Pd in Fm-3m was studied in GFN1-xTB (tight binding), where its volume equals 16 Å³ per atom. When Pd (Fm-3m) is measured, the volume is 14.75 Å³/atom (diffraction).

Within MACE-MPA-0 (machine-learned potential), Li5Si in P-62m is found to have a volume of 16 Å³ per atom.

spinel ZnGa2O4 in Fd-3m was studied in PET-OMAD-S (machine-learned potential), where its volume equals 10 Å³ per atom.

KCo3Ru4O12 in Im-3 was studied in r²SCAN+U, where its volume equals 10 Å³ per atom.

Within HSE06, Ca2MgAg4Cd3 in P-4m2 is found to have a volume of 24 Å³ per atom.

Within r²SCAN, TiTaNb4 in C2/m is found to have a volume of 18 Å³ per atom.

Within r²SCAN, Li4FePo3O12 in P2 is found to have a volume of 12 Å³ per atom.

Within r²SCAN, ordered Ga0.4Al0.6P0.2Sb0.8 in R3m is found to have a volume of 27 Å³ per atom.

Ru4C in P-3m1 was studied in r²SCAN, where its volume equals 12 Å³ per atom.

Within r²SCAN, ordered Hf0.375Zr0.5Ti0.125 in Pmm2 is found to have a volume of 22 Å³ per atom.

Tm2AlSi2 in Immm was studied in r²SCAN, where its volume equals 19 Å³ per atom. When Tm2AlSi2 (Immm) is measured, the volume is 19.32 Å³/atom (diffraction).

AlCo3Ge2 in P6/mmm was studied in MACE-MPA-0 (machine-learned potential), where its volume equals 14 Å³ per atom.

Within SOGGA, Pb2ZnSnTe4 in P4/mmm is found to have a volume of 30 Å³ per atom.

Within PBEsol+D3(BJ), NaLiH4O2BrI in Pm (pressurized to 2 GPa) is found to have a volume of 13 Å³ per atom.

Ta2NbWO6 in R3 was studied in PBEsol, where its volume equals 11 Å³ per atom.

Within PBEsol, La2Pd3Au4 in Fmmm (-2% biaxial strain in the (100) plane) is found to have a volume of 19 Å³ per atom.

Within r²SCAN+rVV10, Ag2Br2Cl in C2/m is found to have a volume of 25 Å³ per atom.

Within HSE06, KVCl6 in F-43m (-1% strain applied along the [111] axis) is found to have a volume of 30 Å³ per atom.

Within MACE-MPA-0 (machine-learned potential), NpCuSbO in P4/nmm is found to have a volume of 18 Å³ per atom.

Hg2Cd4SeTe5 in P3m1 was studied in revPBE0, where its volume equals 35 Å³ per atom.

AgBiCu23As7S32 in P-42m was studied in r²SCANh, where its volume equals 18 Å³ per atom.

Within PET-OMat-S (machine-learned potential), NaInW2O8 in P-3m1 is found to have a volume of 17 Å³ per atom. Experimentally, NaInW2O8 (P2/c) has a volume of 12.27 Å³/atom (diffraction).

Within PBEsol, NdNi4Sn in Cmmm is found to have a volume of 15 Å³ per atom.

Cr2CoNi in Pmmm was studied in r²SCAN, where its volume equals 11 Å³ per atom.

Within r²SCAN, Al4Ge3 in C2221 is found to have a volume of 22 Å³ per atom.

Within PET-MAD-S 1.6 (machine-learned potential), FrAu3Se2 in C2/m is found to have a volume of 32 Å³ per atom.

Within PBEsol, TiNbNiSi3 in Amm2 is found to have a volume of 14 Å³ per atom.

φ-AgIn2 in I4/mcm (at 1 GPa) was studied in HISS, where its volume equals 22 Å³ per atom. Experiment gives AgIn2 (I4/mcm) at ambient pressure a volume of 22.17 Å³/atom (diffraction).

Sc2ZrNi3Si3 in P-6m2 was studied in r²SCAN, where its volume equals 15 Å³ per atom.

LaSiAl in P63/mmc was studied in vdW-DF-cx, where its volume equals 23 Å³ per atom.

Al2S3 in I41md was studied in SevenNet-0 (machine-learned potential), where its volume equals 25 Å³ per atom.

Rh2NiSb in P4/mmm was studied in r²SCAN, where its volume equals 14 Å³ per atom.